Computed values

P6/mmm ScB2(0001) on Pmc21 ScAlN2(010) [wurtzite (10-10)] / r2SCAN+rVV10 / shortest distance across: 1.47 Å / interface dipole: 3.66 eV
Zr2AsN (P63/mmc) / r2SCAN / mean Bader basin volume (Zr): 13.1 Å³ / mean Bader basin volume (As): 23.7 Å³ / mean Bader basin volume (N): 13.5 Å³
MgInAl (I4mm), neutral aluminum vacancy, relative to the pure elements, supercell of 27 atoms / PBEsol / defect formation energy: 0.18 eV
B1 vanadium monocarbide / r2SCAN / volume: 8.9 Å³ per atom [measured: volume = 9.14 Å³/atom (diffraction)]
Tb2RhAl3 (11-20) surface (P63/mmc) / r2SCAN / surface energy: 1.48 J/m²
CrCo4Ni (P4/mmm) / r2SCAN / mean Bader charge (Cr): 0.44 e / mean Bader charge (Co): -0.08 e / mean Bader charge (Ni): -0.14 e
Ti3VS8 (R-3m) / r2SCAN+rVV10 / largest spin moment within a sphere: 1.01 μB
Mo2Rh5Ir (Amm2) / r2SCAN / mean Bader charge (Mo): 1.06 e / mean Bader charge (Rh): -0.31 e / mean Bader charge (Ir): -0.59 e
Mg3SeS2 (Cc), mobile electrons / HSE06 with spin–orbit coupling / Seebeck coefficient at 900 K (doping 1e+18 per cm³): -470 μV/K / Seebeck coefficient at 900 K (doping 1e+19 per cm³): -278 μV/K / Seebeck coefficient at 900 K (doping 1e+20 per cm³): -135 μV/K
TiSe2(0001)/hexagonal GaN(10-10) junction / r2SCAN+rVV10 / shortest distance across: 2.56 Å / interface dipole: 0.148 eV
NbWS3Te (Pmm2), iron atom occupying a tungsten lattice site (6-fold site), 25% Fe-doped / optB88-vdW / density of states within about 0.4 eV of the Fermi level: 0.425 states/eV per atom
C4H8ClN5 (P-1) / r2SCAN+rVV10 shifted to the HSE06 gap / onset of direct absorption at 1 per μm: 4.89 eV / theoretical onset above band gap: 0.08 eV / onset of direct absorption at 10 per μm: 5.18 eV / direct absorption at 589 nm: 0.00 per μm / efficiency of an ideal solar cell 0.5 μm thick by direct absorption: 0.0 %
InGa6Al (Amm2) / r2SCAN / absorption of a small sphere in water (400 to 700 nm): 2.8 μm²/μm³ / absorption of a small sphere in water (700 to 1350 nm): 0.73 μm²/μm³
C18H12O14Y2 (P-1) / r2SCAN+rVV10 / electrons per atom (filled shells, Y 4d): 1.1 / band centre from the valence band top (filled shells, Y 4d): -4.05 eV / electrons per atom (filled shells, H 1s): 0.6 / band centre from the valence band top (filled shells, H 1s): -5.66 eV / electrons per atom (filled shells, C 2p): 2.5 / band centre from the valence band top (filled shells, C 2p): -4.64 eV
Al2Te2Se (Cc) / HSE06 / theoretical least direct gap: 3.07 eV
Hf4TaFe5 (P4/mmm) / r2SCAN / field gradient Vzz (Ta): -4.55 ×10²¹ V/m² / field gradient's asymmetry (Ta): 0.29 / quadrupole coupling size (Ta): 349 MHz / highest NQR line (Ta): 74.1 MHz
Ba2AuN (R-3m), valence-band holes / r2SCAN with spin–orbit coupling (remark: The undoped crystal's own electrons and holes change the coefficient by 10 μV/K or more up to 10¹⁸ per cm³ at 600 K and up to 10¹⁹ at 900 K, and the second set's often at heavier doping and lower temperature too. Those values, of which some even have their sign reversed, hang on the gap, and on giving electrons and holes the same relaxation time. r2SCAN usually makes a gap too narrow. HSE06 gives these bands a gap of 0.93 eV) / highest power factor over relaxation time (300 K): 46 ×10¹⁰ W/(m K² s) / highest power factor over relaxation time (600 K): 75 ×10¹⁰ W/(m K² s) / highest power factor over relaxation time (900 K): 86 ×10¹⁰ W/(m K² s)
ordered Ga0.875Al0.125As (F-43m), silicon atom occupying an aluminum lattice site, optimal growth conditions for forming the defect / r2SCAN with HSE06 band edges (remark: further charges may be stable) / formation energy with Fermi level at valence band top (charge +1): -0.40 eV / formation energy with Fermi level at valence band top (charge 0): 1.05 eV / formation energy with Fermi level at valence band top (charge -1): 3.23 eV
MnRhAs (Pnma) / r2SCAN / nearest neighbours (Rh–As): 2.41 Å / nearest neighbours (Mn–As): 2.62 Å
AgCr3O8 (C2/m) / r2SCAN+U and HSE06 / static permittivity: 8.5
CoZnGa (001) surface (Pmmm) / r2SCAN / surface energy: 1.35 J/m²
Cu2NiMn3O8 (P4332) / r2SCAN / shear modulus: 66 GPa / Young's modulus: 177 GPa
MgZn2Mn3O8 (P1) / r2SCAN+U / Curie Weiss temperature: 62 K
Cs2CaCd2S4 (C2/m), under uniaxial strain of +2.4% in the [100] direction, other dimensions fixed / PBEsol / lowest optical phonon at the zone centre (negative if imaginary): 39.36 cm⁻¹ / mean electronic relative permittivity: 4.753 / long-wavelength refractive index (mean over directions): 2.180